formula	space group	case	theory	remark	result	measured
Ta<sub>3</sub>W<sub>2</sub>Nb	Cmm2, #35	-	DFT (PBEsol)	-	lowest ω<sub>opt</sub>(Γ) (< 0 if imaginary) 57.00 1/cm; electron-phonon mass enhancement parameter λ 0.646; electron mean free path (EMFP) at 300 K 5.480 nm	-
C15 LaNi2	Fd-3m	-	DFT (r2SCAN)	-	⟨V<sub>Bader</sub>⟩(La) 19.4 Å³; ⟨V<sub>Bader</sub>⟩(Ni) 14.7 Å³	-
MgIrP	P2<sub>1</sub>/c, #14	-	hybrid DFT (HSE06)	doubtful: it includes the strain energy of another functional's geometry	formation energy per atom -0.8 eV atom⁻¹	-
Ni2PtAu9	C2/m	-	DFT (PBEsol)	-	net magnetization 0.0 μ_B/atom	-
BaCaAgF<sub>7</sub>	P2<sub>1</sub>/c, #14	-	DFT (r2SCAN)	-	formation energy per atom -3.0 eV atom⁻¹	-
TaNb4Mn5	P4/mmm	-	DFT (r2SCAN)	-	C<sub>abs</sub>/V of a small sphere in water (400–700 nm) 6.9 μm²/μm³; C<sub>abs</sub>/V of a small sphere in water (700–1350 nm) 2.1 μm²/μm³	-
PbS (111)/InSe (0001) (P6<sub>3</sub>/mmc) interface	-	-	r²SCAN+rVV10 with HSE06 band edges	-	valence-band offset (film minus the substrate) 1.39 eV; conduction-band offset (film minus the substrate) 0.707 eV	-
LiZrNO	P-6m2	-	DFT (r2SCAN)	-	a-axis lattice constant 3.649 Å; unit-cell parameter c 4.231 Å; density ρ 4.361 g cm⁻³; mean distance to the closest neighbouring atom 2.107 Å	-
Ti<sub>3</sub>S<sub>4</sub>Te<sub>2</sub>	C2/m, #12	on the lattice of Hf3S4Te2	optB86b-vdW	doubtful: the average over energy may be far from the value at the Fermi level itself, and can even change the other way	electronic density of states near the Fermi level (within about 0.2 eV) 0.443 states/eV per atom	-
magnesium thioindate	P4<sub>1</sub>22, #91	-	r²SCAN+rVV10	-	modulus of rigidity (G) 29 GPa; E-modulus 76 GPa	-
Sr<sub>3</sub>Ni<sub>4</sub>As<sub>4</sub>	Immm, #71	-	DFT (r2SCAN)	-	C<sub>abs</sub>/V of a small sphere in water (400–700 nm) 27 μm²/μm³; C<sub>abs</sub>/V of a small sphere in water (700–1350 nm) 7.7 μm²/μm³	-
PdAgZnAl	F-43m, #216	-	r²SCAN+SOC	-	electronic density of states near the Fermi level (within about 0.2 eV) 0.262 states/eV per atom; mean magnitude of the group velocity on the Fermi surface 12.68 10⁵ m/s	-
TiTaSi	P-62m, #189	-	DFT (r2SCAN)	-	N(E<sub>F</sub>) with SOC 0.62 per eV per atom; SOC-corrected cohesive energy 6.26 eV atom⁻¹	-
lead(II) zirconate	Amm2, #38	oxygen vacancy (VO), site 4e at 0.5 0.23 0.15, in the growth that favours it most	r²SCAN with HSE06 band edges	further charges may be stable; By its imaginary polar vibration the perfect crystal would distort at 0 K, and these numbers are for the undistorted form	formation energy at the VBM for charge state +2 -3.08 eV; formation energy at the VBM for charge state +1 -0.16 eV; formation energy at the VBM for charge state 0 2.58 eV; formation energy at the VBM for charge state -1 6.25 eV; formation energy at the VBM for charge state -2 9.54 eV	-
kotulskite (palladium monotelluride)	P6<sub>3</sub>/mmc, #194	+2.4% biaxial strain in the (10-10) plane, other dimensions held	DFT (PBEsol)	-	lowest ω<sub>opt</sub>(Γ) (< 0 if imaginary) 63.72 1/cm; electron-phonon mass enhancement parameter λ 0.739; electron mean free path (EMFP) at 300 K 4.491 nm	unstrained PdTe (P63/mmc): electron–phonon coupling constant = 0.7 (polycrystal, by McMillan's formula, McMillan formula from Tc and a Debye temperature of 200 K)
In<sub>7</sub>AlAs<sub>5</sub>Sb<sub>3</sub>	Pm, #6	phosphorus-on-antimony substitution (PSb) (site 1 of 3), 1 in 6	hybrid DFT (HSE06)	-	ΔE<sub>sub</sub> -0.1 eV	-